First-principles data

CaGeO3/CaTiO3 on a (001) CaTiO3 substrate
functional: a dielectric-dependent hybrid+SOC
hole barrier from the first layer into the second: -0.353 eV
computed first layer's gap: 4.17 eV
computed second layer's gap: 3.92 eV

Lu2MnSn2 [C2/m]
functional: r²SCAN
computed band gap: 0.0 eV

TiSn2O4 [P42/mbc], Cl on O's site, site 8h at 0.1 0.62 0
functional: r2SCAN with HSE06 band edges
transition level above valence band (+1/0): 1.41 eV
transition level below conduction band (+1/0): 0.55 eV

tetragonal Sr8AuP5 [I-4]
functional: r2SCAN+rVV10
electron density of states mass: 6.8 m_e
effective density of conduction states at 300 K: 4.4e+20 per cm³
distance to the next conduction band: 0.10 eV
hole mass: 1.7 m_e
hole density of states mass: 3.4 m_e
effective density of valence states at 300 K: 1.6e+20 per cm³

hexagonal molybdenum(IV) selenide [P-6m2], at 2 GPa
functional: LDA (VWN)
hole mass (harmonic mean over directions): 1.008 m_e
observed: MoSe2 (phase not stated): hole mass = 0.75 m_e (monolayer, spin-resolved, heavier of two spin-split valence bands)

ZnTe/CdSTe (Te content 37.5%) on a (001) GaSb substrate
functional: HSE06+SOC
electron barrier from the first layer into the second: -1.146 eV
hole barrier from the first layer into the second: 0.485 eV
computed first layer's gap: 1.959 eV
computed second layer's gap: 1.297 eV

orthorhombic Zr2Ta2O9 [Amm2], temperature: 300
functional: HSE
lattice thermal conductivity along c at 300 K by the Boltzmann equation in HSE06: 10.22 W/(m K)

GaAs(111)B [F-43m] on CaZn2As2(0001) [P-3m1]
functional: r2SCAN+rVV10 with HSE06 band edges
valence offset (film less substrate): -0.0242 eV
conduction offset (film less substrate): 0.0679 eV

cubic SrIrP [P2_13]
functional: r²SCAN
unscreened plasma energy of free electrons: 2.58 eV
lowest plasmon: 14.68 eV
sunlight absorbed by an opaque piece: 51 %
daylight through a 10 nm film: 24 %
mean interband ε2 from 800 to 2500 nm: 22

triclinic Sr4Zr4O11 [P1]
functional: r²SCAN
remark: signs depend on the cell's orientation
piezoelectric stress coefficient (e31): -0.26 C/m²
piezoelectric stress coefficient (e32): 0.13 C/m²
piezoelectric stress coefficient (e33): -1.70 C/m²
piezoelectric stress coefficient (e34): -0.06 C/m²
piezoelectric stress coefficient (e35): 0.00 C/m²
piezoelectric stress coefficient (e36): -0.15 C/m²

monoclinic InGaAlN3 [Cm]
functional: r²SCAN
lattice constant a: 10.85 Å
lattice constant b: 3.248 Å
lattice constant c: 4.629 Å
density: 5.707 g/cm³
mean distance to the nearest neighbour: 1.941 Å
β of the conventional cell: 115.2 °

rhombohedral LiIn4Se5 [R-3m]
functional: r²SCAN
magnetic moment: 0.0 μB per atom

chalcopyrite zinc tin diphosphide [I-42d]
functional: r²SCAN
lowest optical phonon at the zone centre (negative if imaginary): 86.20 cm⁻¹
mean lattice thermal conductivity at 300 K: 37.67 W/(m K)
lattice thermal conductivity across the c axis at 300 K: 37.12 W/(m K)
lattice thermal conductivity along the c axis at 300 K: 38.77 W/(m K)
mean lattice thermal conductivity at 300 K with a single isotope of each element: 43.23 W/(m K)
observed: thermal conductivity = 4.2 W/(m K) (polycrystal, 300 K, flash thermal diffusivity)

BaSn2S5 [Pccn], 119Sn Mössbauer spectrum
functional: r2SCAN+rVV10
isomer shift against CaSnO3 or SnO2 (Sn): 1.22 mm/s
quadrupole splitting (Sn): -0.22 mm/s
field gradient Vzz (Sn): 2.59 ×10²¹ V/m²
field gradient's asymmetry (Sn): 0.23

orthorhombic Sn2IF3 [Cmcm], positive charge carriers (holes)
functional: HSE06+SOC
highest power factor over relaxation time (with a coefficient of at least 100 microvolt per K, 300 K): 3.8 ×10¹⁰ W/(m K² s)

orthorhombic Y2RhPd [Pmc2_1]
functional: r²SCAN
reflectance (450 nm): 50 %
reflectance (550 nm): 50 %
reflectance (633 nm): 52 %
reflectance (650 nm): 53 %